1. GeTe2F12 (Pnnm), at 300 K: r2SCAN+rVV10 lattice thermal conductivity κL of an individual 100 nm crystallite along the a axis 0.45 W/m-K, lattice thermal conductivity κL of an individual 100 nm crystallite along the b axis 0.77 W/m-K, c-axis lattice thermal conductivity of a single 100 nm grain 0.82 W/m-K
2. InSbTe₂ (#11): r2SCAN+rVV10 E_f -0.2 eV/atom
3. rock-salt lead(II) telluride, (210)-oriented surface, PbTe termination above PbTe, from the bulk band edges: r2SCAN+rVV10 surface electron affinity 3.8 eV; vs experiment: PbTe (Fm-3m): surface electron affinity = 4.6 eV
4. Ga₂AlAsSb₂ (#156), +0.75% uniaxial strain along [0001]: PBEsol cell volume per atom 27 A^3/atom
5. Y₂VPt₉ (#123): r2SCAN D(EF) with spin-orbit interaction 0.68 per eV per atom, cohesive energy including spin-orbit coupling 5.76 eV/atom
6. LaAu₃Sc₄O₁₂ (#204): r2SCAN highest polar LO phonon frequency 651 cm-1
7. V₂ZnCu (#99): AM05 cell volume per atom 13 A^3/atom
8. PdSi₃P₂ (#1), electrons in the conduction band: r2SCAN + SOC (remark: The undoped crystal's own electrons and holes change the coefficient by 10 μV/K or more up to 10¹⁸ per cm³ at 300 K, up to 10¹⁹ at 600 K and up to 10²⁰ at 900 K, and the second set's often at heavier doping and lower temperature too. Those values hang on the gap, and on giving electrons and holes the same relaxation time. r2SCAN usually makes a gap too narrow. HSE06 gives these bands a gap of 0.35 eV) maximum PF/τ at 300 K 10 ×10¹⁰ W/(m K² s), maximum PF/τ at 600 K 28 ×10¹⁰ W/(m K² s), maximum PF/τ at 900 K 46 ×10¹⁰ W/(m K² s)
9. ZrTaFe (#74): r2SCAN maximum integrated spin magnetization within an atomic sphere 2.13 μB, energy of the lowest competing magnetic order relative to the lowest altermagnetic order -271 meV per magnetic atom
10. Hf₃ZrO (#8): r2SCAN Hf 5d projected DOS at the Fermi level (states/eV per Hf atom) 0.58, Zr 4d projected DOS at the Fermi level (states/eV per Zr atom) 0.65, O 2p projected DOS at the Fermi level (states/eV per O atom) 0.030
11. Gd₃NiPdAgIn₃ (#174): r2SCAN E_f -0.6 eV/atom
12. orthorhombic sodium fluoborate: BLYP unit-cell edge length a 6.997 angstrom, unit-cell edge length b 6.431 angstrom, length of lattice vector c 6.961 angstrom; vs experiment: a = 6.842, b = 6.272, c = 6.795 Å (293 K, synchrotron powder XRD, on the paper's own axes)
13. Fr₂RbPuCl₆ (#225): r2SCAN+rVV10 cell volume per atom 38 A^3/atom
14. PtPdSi₄ (#123), at 5 GPa: PBEsol lowest zone-center optical phonon frequency (negative if imaginary) 86.35 cm-1
15. Na₃OsO₄ (#13): r2SCAN convex hull distance ΔE_hull 0.0 meV atom⁻¹, crystal binding energy relative to isolated atoms 4.44 eV/atom, ρ_calc 5.73 g/cm³, ΔHf (incl. SOC) -1.601 eV/atom
16. CaFe₂BiO₆ (#146): r2SCAN+rVV10 DOS within ~0.4 eV of EF 0.195 states/eV per atom, electron spin polarization in an energy window around EF 25.80 %, maximum site-projected spin moment 3.740 μB
17. C₅FeO₅ (#15), -2% biaxial strain in the (001) plane: HSE06+D3 unit-cell edge length a 11.50 angstrom, unit-cell edge length b 6.610 angstrom, length of lattice vector c 9.453 angstrom, ρ_calc 1.900 g/cm³, average nearest-neighbor distance 1.202 angstrom, distance from iron to the closest atom in its first coordination shell 1.781 angstrom; vs experiment: C5FeO5 (C2/c): a = 11.71, b = 6.8, c = 9.28 Å (X-ray diffraction, on the paper's own axes)
18. cobaltite (cobalt arsenic sulfide): r2SCAN+rVV10 theoretical Eg 1.1 eV; vs experiment: band gap = 0.5 eV (cobaltite)
19. Ga₂TiO₅ (#15): r2SCAN average partial charge on gallium by Bader partitioning 2.02 e, average partial charge on titanium by Bader partitioning 2.38 e, average partial charge on oxygen by Bader partitioning -1.28 e
20. Ni₂PdCu₆ (#187): r2SCAN magnetic moment on the nickel atom 0.40 μB
21. argutite (germanium oxide), Rh on the Ge site, 1 in 8: HSE06 theoretical occupied-unoccupied gap 1.630 eV, cell spin magnetic moment 1 μB
22. K₃La₃ZrS₈ (#166): r2SCAN+rVV10 cell volume per atom 29 A^3/atom
23. NiTeO₄ (#14): r2SCAN+U shifted to the HSE06 gap theoretical offset of the absorption onset above the band gap 0.60 eV, direct absorption onset at α = 10 μm⁻¹ 3.90 eV, linear absorption coefficient (direct transitions, 589 nm) 0.00 per μm, η_max of an ideal 0.5 μm thick solar cell (direct transitions only) 2.8 %
24. Sr2V0.5Fe0.5O4 (I4/mmm), random alloy: r2SCAN+U cell volume per atom 13 A^3/atom
25. Mg₂Zr₂Zn (#139): r2SCAN+rVV10+SOC cell volume per atom 20 A^3/atom
26. Ba4Nb2O9 (P63/m), Cl on O's site, site 12i at 0.11 0.36 0.61: r2SCAN with HSE06 band edges 0–0 transition energy for hole capture starting from charge state 0 3.72 eV, Franck–Condon shift for hole capture at charge 0 1.02 eV, average phonon energy for hole capture in charge state 0 65 meV, lower-bound Huang-Rhys factor for capture of a hole by the defect with charge 0 15.6, free-to-bound emission peak (radiative hole capture, initial q = 0) 2.70 eV
27. Ta₂Nb₃Mo₂ (#166): r2SCAN SC transition temperature (mu star = 0.10) 5.3 K, SC transition temperature (mu star = 0.16) 2.5 K
28. Sr2Au3Ga4Sn (P-4m2): r2SCAN Young's modulus E 62.2 GPa, transverse contraction ratio 0.36, ρ_calc 8.77 g/cm³, B 71.2 GPa
29. Rb₂CdF₄ (#139): r2SCAN E_f -2.8 eV/atom
30. Na₃PrTb₂Te₆ (#12): r2SCAN+rVV10 (remark: 4f levels left out) convex hull distance ΔE_hull 2 meV atom⁻¹, ρ_calc 5.61 g/cm³, ΔHf (incl. SOC) -1.559 eV/atom
31. Zr₄PtCu (#65): r2SCAN plasma energy 3.52 eV, root-mean-square Fermi velocity 3.44 ×10⁵ m/s, resistivity–mean free path product (ρλ) 15.9 ×10⁻¹⁶ Ω m², ħω_p,min 3.44 eV, largest principal value of ωp 3.63 eV, resistivity scaling figure of merit ρλ for the best axis 14.8 ×10⁻¹⁶ Ω m²
32. hafnium digermanide (#180): r2SCAN CIELAB lightness L* 82, a* value 2, CIELAB b* -1, CIELAB chroma C* 2